First-principles data

According to DFT (r2SCAN), Os3Sc2Pa (P-3m1) has a plasma energy of 5.05 eV, a Fermi velocity vF (rms) of 7.89 ×10⁵ m/s, a figure of merit ρ0λ of 15.5 ×10⁻¹⁶ Ω m², a plasma frequency along the direction where it is lowest of 4.88 eV, a largest principal plasma frequency of 5.37 eV and a best-axis ρλ of 13.6 ×10⁻¹⁶ Ω m².
At the r2SCAN+D3(BJ) level, Pt4TaSe8Te2 (P3m1) shows a formation enthalpy of -0.46 eV/atom.
At the DFT (r2SCAN) level, AlZn2AgO4 (I-42m) shows a root-mean-square displacement of Ag along one axis at 298 K of 0.130 angstrom, a root-mean-square displacement of Zn along one axis at 298 K of 0.091 angstrom, a root-mean-square displacement of Al along one axis at 298 K of 0.077 angstrom and a root-mean-square displacement of O along one axis at 298 K of 0.091 angstrom.
At the HSE06+SOC level, p-type carriers in SnCaSeS (Pmm2) shows a highest power factor normalised by the relaxation time at 300 K with a Seebeck coefficient of magnitude no less than 100 microvolts per K of 2.6 ×10¹⁰ W/(m K² s), a highest power factor normalised by the relaxation time at 600 K with a Seebeck coefficient of magnitude no less than 100 microvolts per K of 7.4 ×10¹⁰ W/(m K² s) and a highest power factor normalised by the relaxation time at 900 K with a Seebeck coefficient of magnitude no less than 100 microvolts per K of 26 ×10¹⁰ W/(m K² s).
According to r2SCAN and r2SCAN+U, NiNa2O2 (Cmc2_1) (remark: signs depend on the cell's orientation) has a r51 of -1.43 pm/V, a r13 of -0.53 pm/V and a r23 of -0.09 pm/V.
At the r2SCAN+rVV10 level, CsIrP (P4/nmm) shows a (ρλ)_max (worst transport axis) of 190 ×10⁻¹⁶ Ω m² and a transport spin polarization Pt of -11 %.
According to HSE06, as a correction to r2SCAN+rVV10, the (1 3 0) facet of ZnBiRbTe3 (Cmcm) has a surface HSE06 ionization potential of 4.79 eV and a depth of the HSE06 conduction band minimum below the vacuum level of 3.92 eV.
According to DFT (r2SCAN), Ga4RhHf (Cmcm) has a zz component of the Hf electric-field-gradient tensor in its principal axis system of 15.6 ×10²¹ V/m², a Hf-site field-gradient asymmetry parameter of 0.80, an absolute value of eQV_zz/h at the hafnium nucleus of 1269 MHz, a highest NQR transition frequency for Hf of 253 MHz, a zz component of the Rh electric-field-gradient tensor in its principal axis system of 5.04 ×10²¹ V/m² and a Rh-site field-gradient asymmetry parameter of 0.49.
According to DFT (r2SCAN), layered perovskite Ti3La2K2O10 has a me* (∥ ab) of 0.46 m_0.
At the r2SCAN+rVV10 level, AlSb2S4Br (C2/m) shows an avg. Bader vol. (Al) of 4.8 Å³, an avg. Bader vol. (Sb) of 20.8 Å³, an avg. Bader vol. (S) of 26.3 Å³ and an avg. Bader vol. (Br) of 32.6 Å³.
According to r2SCAN+rVV10, Bi2LiRb5 (P6_3/mmc) has an absolute value of eQV_zz/h at the bismuth nucleus of 31.4 MHz and a highest NQR transition frequency for Bi of 5.23 MHz.
According to DFT (r2SCAN), Zn2CuF6 (P2_1/c) (temp. 300 K) has a frequency below which phonons contribute 50% of κL of 56 1/cm and a frequency below which phonons contribute 90% of κL of 158 1/cm.
At the PBE+D3 level, hcp Cd shows a volume of 21.2 Å3/atom. Experiment gives Cd (P63/mmc) a volume of 21.59 Å³/atom (diffraction).
At the r2SCAN+rVV10 level, Cs3SbSeS3 (R3c) shows a Se 4p-band center vs. VBM (occupied states) of -0.75 eV, a S 3p orbital occupancy per atom of 4.9 and a S 3p-band center vs. VBM (occupied states) of -1.18 eV.
At the r2SCAN+SOC level, p-type carriers in PtHoSb (F-43m) (remark: The undoped crystal's own electrons and holes change the coefficient by 10 μV/K or more up to 10¹⁹ per cm³ at 600 K and up to 10¹⁹ at 900 K, and the second set's often at heavier doping and lower temperature too. Those values hang on the gap, and on giving electrons and holes the same relaxation time. In the DFT code and without spin-orbit coupling, HSE06 gives these bands a gap of 0.74 eV) shows a highest power factor normalised by the relaxation time at 600 K with a Seebeck coefficient of magnitude no less than 100 microvolts per K of 11 ×10¹⁰ W/(m K² s) and a highest power factor normalised by the relaxation time at 900 K with a Seebeck coefficient of magnitude no less than 100 microvolts per K of 22 ×10¹⁰ W/(m K² s).
According to r2SCAN+rVV10, SrGe2P2 (R-3m) (temp. 600 K) has a κL along a of 3.3 W/m·K, a lattice thermal conductivity along the b axis of 3.3 W/m·K and a phonon thermal conductivity parallel to c of 1.7 W/m·K.